| Crystal | Space group | Case | measured | Functional | Remark | Result |
|---|---|---|---|---|---|---|
| Bi2Eu2Ba2O | I4/mmm | - | - | r2SCAN+U, with Eu²⁺ and U = 5 eV | - | position of the lowest empty 4f level by r2SCAN+U 9.1 eV; position of the highest filled 4f level by r2SCAN+U -1.2 eV |
| SnHPO3 | Cc | - | - | r2SCAN+rVV10 | - | density 3.94 g/cm³; energy above competing phases 5 meV/atom; cohesive energy 4.65 eV/atom |
| CsC2N2I3 | Pmmn | - | - | r2SCAN+rVV10 | - | volume 30.3 Å³ per atom |
| TeOF2 | P21 | - | - | r2SCAN+rVV10 | - | calculated band gap 4.77 eV |
| MgBiO2Br | Cmcm | - | - | HSE06, of the electrons alone, at long wavelengths | - | birefringence 0.061; refractive index 2.070 |
| KSbP2S6 | P212121 | - | - | r2SCAN+rVV10 | - | energy above competing phases 12 meV/atom |
| Sn4Zn2Th3 | I-42d | - | - | r²SCAN | - | volume 26.1 Å³ per atom |
| ZnCN2 | R-3m | - | - | r2SCAN+rVV10 | - | calculated least direct gap 3.75 eV |
| SnCu2Li | P63/mmc | - | - | r²SCAN | - | resistivity at 300 K of a square wire 8 nm wide in r2SCAN 17.1 μΩ cm |
| Na2NiCl6 | P21/c | element: Na | - | a learned potential, harmonic, on a structure that the potential relaxed and DFT didn't | - | lowest optical phonon at Γ (negative if imaginary) by a learned potential 48 cm⁻¹; highest phonon at Γ without the LO shift by a learned potential 386 cm⁻¹; lowest phonon among the waves that double the cell (negative if imaginary) by a learned potential 34 cm⁻¹; most imaginary phonon (negative, or 0 if there is none) by a learned potential 0 cm⁻¹; top of the phonon spectrum by a learned potential 392 cm⁻¹; mean phonon frequency by a learned potential 180 cm⁻¹ |
| Pt2PdS6 | P-3m1 | temperature: 300 | - | r2SCAN+rVV10 | - | share of the heat-carrying phonons' scattering that is by four-phonon collisions at 300 K by the Boltzmann equation in r2SCAN 5 %; free path beyond which half of the heat is carried at 300 K by the Boltzmann equation in r2SCAN 178.6 nm |
| PtLa2N2 | I4/mmm | - | - | HSE06 | - | calculated band gap 0.19 eV |
| zinc-doped GaAs with a dopant concentration of 10^17 cm⁻³, annealed at 475 °C after growth at 475 °C, an anion share of 0.33 and a hydrogen partial pressure of 10^−1 bar | - | - | - | VASP (PBEsol with hybrid band edges) | - | log10 of the holes per cm³ 16.98; acceptor level 0.0223 eV; supersaturation -0.508 eV |
| Pd2Mg2Ca | I4/mmm | - | - | r²SCAN | - | density 4.80 g/cm³; energy above competing phases 74 meV/atom; cohesive energy 3.31 eV/atom; states at Fermi level 0.34 per eV per atom |
| cubic BiBa2SbO6 | - | - | - | HSE06 | - | energy of formation -2.03 eV per atom |
| RbBF4 | F-43m | - | RbBF4 (Pnma): formation enthalpy = -1880 kJ/mol (298.15 K, National Bureau of Standards critical evaluation of thermochemical measurements) | GGA-PBE | - | energy of formation -2.97 eV per atom |
| cubic BaTiO3 | Pm-3m | - | band gap = 3.41 eV (thermal gap from high-temperature equilibrium conductivity (above 600 C), conductivity minimum vs PO2) | HSE06 | - | calculated smallest direct gap 3.190 eV |
| Ni9Sn | P4/mmm | double counting: fixed, kelvin: 600 | - | PBEsol+DMFT at 600 K with a fixed double counting, paramagnetic | - | paramagnet's gap by DMFT 0.0 eV; mass enhancement by DMFT 2.0; electronic heat capacity coefficient γ by DMFT, per formula unit 124.2 mJ/(mol K²); paramagnet's largest lasting local moment along one axis by DMFT 0.3 μB; largest instantaneous local moment along one axis by DMFT 1.05 μB |
| c-BAs | - | - | volume = 13.63 Å³/atom (diffraction) | GGA-PBE | - | volume 13.9 Å³ per atom |
| AlBaSi | P-6m2 | - | - | r2SCAN, from the optical spectrum | - | plasma energy of the free electrons 3.37 eV |
| LuN(001) surface | Fm-3m | 11.9 Å thick film | - | GGA-PBE | - | surface ionization energy 3.31 eV |
| Cu7InO4 | C2/m | neutral oxygen monovacancy (3-fold site), supercell of 24 atoms | - | HSE06 | doubtful | calculated widest gap near the Fermi level 0.945 eV; calculated gap between filled and empty levels 0.945 eV |
| LiAsH6 | R-3 | - | - | GGA-PBEsol | - | energy of formation 0.25 eV per atom |
| layered α-AlLiO2(11-20) surface | - | 14.0 Å thick film | - | GGA-PBEsol | - | surface energy 2.20 J/m² |
| Cr2Rb9P4H5 | C2/m | - | - | r2SCAN+rVV10 | - | density 2.62 g/cm³; energy above competing phases 115 meV/atom; cohesive energy 2.32 eV/atom; states at Fermi level 0.21 per eV per atom |
| NbHfSi2 | R-3m | - | - | GGA-PBE | - | density of states within about 0.2 eV of the Fermi level 0.575 states/eV per atom; mean Fermi velocity 3.922 10⁵ m/s |
| ScCo2Si2 | I4/mmm | - | - | phonons alone in r2SCAN, at 300 K | - | mean free path of electrons at 300 K in r2SCAN 11.1 nm |
| TaTiC2 | P4/mmm | - | - | GGA-PBEsol | - | volume 10.5 Å³ per atom |
| GaNiFe2 | P42/mmc | - | GaNiFe2 (inverse Heusler, Hg2CuTi type, F-43m): saturation moment per atom = 1.222 μB (SQUID magnetometry) | GGA-PBE | - | largest atomic moment 2.45 μB; magnetisation 1.22 T; size of the spin polarisation at Fermi level 74 %; lead of parallel spins over the best other order 84 meV per magnetic atom |
| zinc-blende ZnSe | F-43m | - | band gap = 2.6 eV (cubic) | GW (G0W0 from PBE) | - | calculated band gap 2.36 eV |
| Fr3Ra2SbBr4 | P4/mmm | - | - | r2SCAN+rVV10 | - | net moment 0.00 μB per atom |
| Mo2TaWN2 | P4mm | - | - | r2SCAN+SOC | - | volume 12.1 Å³ per atom |